Crystal & Symmetry & Case & Theory & Atomic volume [Å³ per atom] & experimental value \\
\hline
low cristobalite (silicon(IV) oxide) & - & - & DFT-r2SCAN & 14.4 & volume = 14.27 Å³/atom (296 K, diffraction) \\
ZrMnPt6 & P4/mmm & - & DFT-r2SCAN & 15.6 & - \\
WMnSrO$_6$ & P312, no. 149 & - & DFT-PBEsol & 13.1 & - \\
CuRaKF$_6$ & P312, no. 149 & - & DFT-r2SCAN & 18.3 & - \\
SrSe3 & Pc & - & r²SCAN+rVV10 & 28.2 & - \\
Al$_2$B$_2$P$_3$Sb & R3m, no. 160 & - & PET-OMat-S (machine-learned potential) & 18.0 & - \\
Pt3Ge & I4/mcm & - & r²SCAN+SOC & 15.3 & - \\
RuLa$_3$Br$_3$ & I4$_1$32, no. 214 & - & r²SCAN+rVV10 & 31.3 & volume = 31.83 Å³/atom (293 K, diffraction) \\
Ga$_5$InBSb$_7$ & R3m, no. 160 & - & PET-OMat-S+D3(BJ) (machine-learned potential) & 28.0 & - \\
CoIrRu & P3m1, no. 156 & - & DFT-PBEsol & 12.7 & - \\
Ir$_3$Ta & I4/mmm, no. 139 & - & MACE-MPA-0 (machine-learned potential) & 15.1 & Ir3Ta (Pm-3m): volume = 14.67 Å³/atom (diffraction) \\
Cu3As2 & C2/m & - & r²SCAN+rVV10 & 15.5 & - \\
NiPd5Zn6 & Cmmm & - & DFT-r2SCAN & 13.6 & - \\
Hg2AsBr & Pmma & - & r²SCAN+rVV10 & 29.9 & - \\
AuNb$_4$ & I4/m, no. 87 & - & PET-OMAD-S (machine-learned potential) & 17.4 & - \\
CdTi$_2$I$_4$ & C2/m, no. 12 & - & SOGGA & 31.0 & - \\
NaCo(HCO2)3 & No. 5 & - & r²SCAN+U & 13.0 & - \\
Cu$_3$AsS$_4$ & P-43m, no. 215 & (111) in-plane biaxial strain of -2% & DFT-PBEsol & 17.5 & unstrained Cu3AsS4 (Pmn21): volume = 18.46 Å³/atom (diffraction) \\
AlFe$_4$Si$_3$ & P4/mmm, no. 123 & - & DFT-PBEsol & 10.4 & - \\
InSiTe$_3$ & P-31m, no. 162 & (0001) in-plane biaxial strain of -0.5% & vdW-DF2 & 35.6 & - \\
Sn$_4$GaZn$_3$Ba$_2$ & P-4m2, no. 115 & - & DFT-r2SCAN & 26.0 & - \\
LaSiP & Cmcm, no. 63 & - & DFT-r2SCAN & 23.2 & - \\
ScW & P4/nmm & - & DFT-r2SCAN & 20.3 & - \\
wurtzite-stannite copper cadmium germanium sulfide & Pmn2$_1$, no. 31 & - & MS2 & 19.7 & volume = 19.85 Å³/atom (diffraction) \\